When N<sub>8</sub>Na<sub>4</sub>NpU<sub>3</sub> (space group R-3m) is calculated with r²SCAN, the nearest neighbours (U–N) is 2.24 Å, the nearest neighbours (Np–N) is 2.34 Å and the nearest neighbours (Na–N) is 2.64 Å.
We ran r²SCAN on Al<sub>2</sub>Cu<sub>4</sub>LaMg (space group R-3m) and found that its wavelength (dip in reflectance) is 440 nm and its reflectance (dip in reflectance) is 46 %.
When Br<sub>7</sub>Nb<sub>3</sub>Po (space group P3m1) is calculated with r²SCAN+rVV10, the energy of formation is -1.02 eV per atom.
When IrNi<sub>2</sub>Si (space group Fmmm) is calculated with r²SCAN, the bulk modulus is 256 GPa.
When Ge<sub>2</sub>MnPd<sub>7</sub>(1 0 1) surface (space group I4/mmm) is calculated with r²SCAN, the surface energy is 1.40 J/m².
When Na2CuP2O7 (space group P21/c) is calculated with r²SCAN, the effective density of valence states at 300 K is 1.5e+21 per cm³, the distance to the next valence band of its spin is 0.00 eV and the distance to the valence top of the other spin is 0.04 eV.
We ran r²SCAN on ordered Mg<sub>0.125</sub>Zn<sub>0.875</sub>O (space group P3m1) and found that its electron density of states mass is 0.23 m_e, its effective density of conduction states at 300 K is 2.7e+18 per cm³, its distance to the next conduction band is 4.42 eV, its hole mass is 2.0 m_e, its hole density of states mass is 3.2 m_e and its effective density of valence states at 300 K is 1.4e+20 per cm³.
When Zr2InAl (space group Cmmm) is calculated with MACE-MPA-0 (machine-learned potential), the volume is 20.8 Å³ per atom.
When Bi3CuO6 (space group Cmc21) is calculated with r²SCAN (remark: has imaginary modes), the most imaginary phonon frequency is -116 cm-1.
When As<sub>2</sub>Ba<sub>6</sub>PS (space group P2<sub>1</sub>/c) is calculated with r²SCAN+rVV10, the electrons per atom (filled shells, P 3p) is 5.0, the band centre from the Fermi level (filled shells, P 3p) is -1.96 eV, the electrons per atom (filled shells, S 3p) is 5.5 and the band centre from the Fermi level (filled shells, S 3p) is -3.80 eV.
When HfTa2C3 (space group Immm) is calculated with r²SCAN+rVV10, the elongation of the equilibrium shape is 1, the flatness of the equilibrium shape is 1.001, the mean surface energy of the equilibrium shape is 2.11 J/m², the formation energy of a 5 nm particle is -0.657 eV per atom and the sphericity of the equilibrium shape is 0.81.
When As<sub>2</sub>PSc<sub>6</sub>Se<sub>3</sub> (space group C2/m) is calculated with PET-OMat-S (machine-learned potential), the volume is 20.2 Å³ per atom.
We ran HSE on Ga<sub>4</sub>P<sub>4</sub>SZn (space group R3m) and found that its theoretical smallest direct gap is 2.425 eV.
When AgGaS<sub>2</sub>(103) (I-42d)/AgInS<sub>2</sub>(103) (I-42d) is calculated with r²SCAN+rVV10 (remark: not checked against measurements), the valence offset (film less substrate) is -0.08 eV and the conduction offset (film less substrate) is 0.71 eV.
When Pnnm CaCl2(110) on R-3m B6P(10-11) is calculated with r²SCAN+rVV10, the shortest distance across is 1.85 Å and the interface dipole is 0.0132 eV.
When Si<sub>4</sub>V<sub>3</sub>Zr<sub>2</sub> (space group P2<sub>1</sub>/c) is calculated with r²SCAN, the nearest neighbours (Si–Si) is 2.40 Å, the nearest neighbours (V–Si) is 2.41 Å and the nearest neighbours (Zr–Si) is 2.69 Å.
We ran r²SCAN on CaPt2AlGe (space group P4/nmm) and found that its mean Bader basin volume (Ca) is 13.3 Å³, its mean Bader basin volume (Pt) is 27.8 Å³, its mean Bader basin volume (Al) is 7.1 Å³ and its mean Bader basin volume (Ge) is 16.4 Å³.
When Bi<sub>2</sub>Se<sub>3</sub> monolayer/MoSi<sub>2</sub>(110) is calculated with r²SCAN+rVV10 (remark: the sheet didn't stay whole), the unrelaxed work of separation is 0.978 J/m², the spacing is 2.568 Å, the work function of the contact is 4.200 eV and the change of vacuum level on adding the sheet is 0.502 eV.
We ran r²SCAN+rVV10 on CsSe<sub>2</sub>U (space group R-3m) and found that its nearest neighbours (U–Se) is 2.96 Å and its nearest neighbours (Cs–Se) is 3.58 Å.
We ran r²SCAN+rVV10 on C<sub>12</sub>H<sub>16</sub>Br<sub>4</sub>CuN<sub>2</sub> (space group P-1) and found that its field gradient Vzz (Cu) is -13.5 ×10²¹ V/m², its field gradient's asymmetry (Cu) is 0.42, its quadrupole coupling size (Cu) is 72.0 MHz and its highest NQR line (Cu) is 37.1 MHz.
When MoO3 (space group Pc) is calculated with r²SCAN+rVV10 and r²SCAN (remark: signs depend on the cell's orientation), the piezoelectric stress coefficient (e11) is -4.42 C/m², the piezoelectric stress coefficient (e12) is 1.97 C/m², the piezoelectric stress coefficient (e13) is 1.25 C/m², the piezoelectric stress coefficient (e15) is 0.29 C/m², the piezoelectric stress coefficient (e24) is 4.32 C/m² and the piezoelectric stress coefficient (e26) is -0.30 C/m².
When C<sub>16</sub>H<sub>14</sub>N<sub>2</sub>O<sub>4</sub>Zn (space group P-1) is calculated with r²SCAN+rVV10, the energy above hull is 189 meV/atom, the cohesive energy is 5.09 eV/atom and the density is 1.60 g/cm³.
We ran HISS on Co<sub>2</sub>PtRh(1 0 0) surface (space group I-4m2) (3.7 Å film) and found that its net moment is 1.60 μB per atom.
When Ag<sub>2</sub>Cl<sub>4</sub>Pd (space group Cmce) is calculated with r²SCAN, the volume is 23.6 Å³ per atom. Measurements on Ag2Cl4Pd (Cmce) find a volume of 23.43 Å³/atom (diffraction).